Computed values

Q: What does DFT (r2SCAN) give for the (110) face of MgZnO2 (magnesium zinc oxide) (Cmmm, #65)?
A: The surface energy is 0.80 J/m2.

Task: estimate the a hybrid's calculation of manganese's light (HSE06 ΔSCF on r2SCAN+U's structure, scaled to measurement) result for TlZnF3 (P63/mmc).
Answer: energy of Mn²⁺'s emission 2.234 eV

Task: estimate the r2SCAN + SOC result for free carriers (electrons) in LiNbO3-type lithium metatantalate.
Answer: Seebeck coefficient at 600 K (doping 1e+18 per cm³) -772 μV/K, Seebeck coefficient at 600 K (doping 1e+19 per cm³) -574 μV/K, Seebeck coefficient at 600 K (doping 1e+20 per cm³) -378 μV/K and Seebeck coefficient at 600 K (doping 1e+21 per cm³) -190 μV/K

Task: estimate the r2SCAN with HSE06 band edges result for F_O in Ag2Mo2O7 (disilver dimolybdate) (P-1, #2) (site 2i at 0.17 0.05 0.67) (remark: further charges may be stable).
Answer: emission width at 300 K (hole capture at charge 0) 0.55 eV